## KIn2F7 (Cmmm)
DFT-HSE06 results
calculated minimum direct energy gap: 6.20 eV

## HgTl2Te2 (P2_1/c, #14)
DFT-HSE06 results
calculated minimum direct energy gap: 0.98 eV

## PtW2Mo6Se16 (P3m1)
r2SCAN+rVV10 results
calculated minimum direct energy gap: 1.07 eV

## Lu3SbF12 (Pm, #6)
DFT-HSE06 results
calculated minimum direct energy gap: 6.86 eV

## elpasolite BiAgCs2Cl6
DFT-HSE06 results
calculated minimum direct energy gap: 3.84 eV

## CaB2O4(II)
DFT-HSE06 results
calculated minimum direct energy gap: 7.90 eV
ρ_calc: 2.87 g/cm^3
experiment: density = 2.878 g/cm³ (calciborite)

## Sn2CsBr5 (I4/mcm, #140)
DFT-HSE06 results
calculated minimum direct energy gap: 3.30 eV
experiment: optical gap = 3.3 eV (powder, diffuse reflectance)

## AlNa3F6 (P2_1/c, #14)
r2SCAN+rVV10 results
calculated minimum direct energy gap: 8.07 eV

## Br2·H2O (Cmcm, #63)
DFT-HSE06 results
calculated minimum direct energy gap: 3.20 eV

## Na2BaTa2O7 (I4mm)
DFT-r2SCAN results
calculated minimum direct energy gap: 3.10 eV

## double perovskite AgBa2IO6
DFT-HSE06 results
calculated minimum direct energy gap: 1.60 eV

## NbNaSe2 (P6_3/mmc, #194)
DFT-HSE06 results
calculated minimum direct energy gap: 1.52 eV